First-principles data

Cr3GaC (Pm-3m) was studied in r2SCAN, where its density of states at the Fermi level equals 0.41 per eV per atom.
Zr4MnBi (Pnma) was studied in r2SCAN, where its mean atomic volume equals 22 Å³ per atom.
olivine-type BeAl2O4 was studied in PBE, where its static dielectric constant ε0 equals 10. Experimentally, BeAl2O4 (Pnma) has a static permittivity of 8.93 (chrysoberyl).
Within r²SCAN+U shifted to the HSE06 gap, SrCr2F6 (C2/m) is found to have a principal index of refraction at λ = 589 nm with vibration direction 19° from c of 1.48, a refractive index n along [010] at λ = 589 nm of 1.50 and a refractive index at 589 nm in a direction 15° from the a axis of 1.50.
tetragonal BaWO4 was studied in a learned potential, quasi-harmonic to first order, on a structure that the potential relaxed and DFT didn't, where its average linear thermal expansion coefficient at 300 K (machine-learning potential) equals 10.3 ppm/°C, its Grüneisen γ (300 K, ML potential) equals 1.04, its thermal pressure coefficient at 300 K from a machine-learning potential equals 2.02 MPa/K, its a-axis CTE at 300 K (MLIP) equals 4.8 ppm/°C, its αb (300 K, MLIP) equals 4.8 ppm/°C and its axial thermal expansivity (1/c)(dc/dT) at 300 K from an ML potential equals 21.3 ppm/°C. Measurements on it find a linear thermal expansion coefficient of 23 10⁻⁶/K (single crystal, along c, 298.15 to 573.15 K), a linear thermal expansion coefficient of 10.95 10⁻⁶/K (single crystal, in the basal plane, 303.15 to 1423.15 K, dilatometry) and a linear thermal expansion coefficient of 18.35 10⁻⁶/K (scheelite, along c, 303 K, X-ray powder diffraction).
Within optB86b-vdW, zircon-type BiVO4 is found to have an isotropic shear modulus of 35.6 GPa, an isotropic Young's modulus of 97.2 GPa, an isotropic Poisson's ratio of 0.365, a C11 of 201 GPa, a C12 of 43.7 GPa and a C13 of 86.3 GPa.
Rb3Cu2MgBr9 (P-3m1) was studied in r²SCAN+rVV10, where its energy above hull (E_hull) equals 43 meV/atom, its energy of cohesion equals 3.01 eV atom⁻¹ and its ρ_calc equals 4.49 g/cm3.
Within r2SCAN, BaRhRuO6 (P312) is found to have a B/G of 2.71, a longitudinal acoustic velocity of 5.14 km s⁻¹, a transverse sound velocity of 2.56 km s⁻¹, an average speed of sound of 2.87 km s⁻¹, a Debye temp. of 348 K and a theoretical minimum κL of 0.95 W/mK.
Within r2SCAN, a silicon atom occupying an aluminum site (Si_Al) in a-AlN (mean over sites) (remark: the same calculation in HSE06 failed its lab check in oxides; a learned potential made the glass) is found to have a transition level ε(+/0) measured from the VBM of 2.28 eV, a transition level ε(0/−) measured from the VBM of 1.98 eV and a transition level ε(+/−) measured from the VBM of 2.13 eV.
Within r2SCAN, In7Bi (I4/mmm) is found to have a worst-axis ρ0λ of 12.3 ×10⁻¹⁶ Ω m².
La6C2NSe3 (C2/m) was studied in r2SCAN, where its optical reflectivity R at 450 nm equals 26 %, its optical reflectivity R at 550 nm equals 22 %, its optical reflectivity R at 633 nm equals 23 % and its optical reflectivity R at 650 nm equals 24 %.
An ultrathin sheet of WMoS3Se (-2% uniaxial strain in its plane, at right angles to a shortest lattice vector) was studied in mTASK, where its harmonic average of the effective mass of holes over crystal directions equals 0.451 m_e.
Within r2SCAN, Th2Zn17-type Gd2Fe17 is found to have an imaginary part of the dielectric constant due to interband transitions at 3 eV of 17 and an imaginary part of the dielectric constant due to interband transitions at 5 eV of 6.2.
Cd2SSe (R3m) was studied in optPBE-vdW, where its formation enthalpy equals -0.5 eV atom⁻¹.
TiCoPtZn (F-43m) was studied in r2SCAN, where its compression modulus equals 184 GPa.
Zn3GaCr8S16 (R3m) was studied in r2SCAN, where its zinc 3d density of states at the Fermi energy per eV per zinc atom equals 0.003, its gallium 4s density of states at the Fermi energy per eV per gallium atom equals 0.16, its gallium 4p density of states at the Fermi energy per eV per gallium atom equals 0.20, its chromium 3d density of states at the Fermi energy per eV per chromium atom equals 0.49 and its sulfur 3p density of states at the Fermi energy per eV per sulfur atom equals 0.083.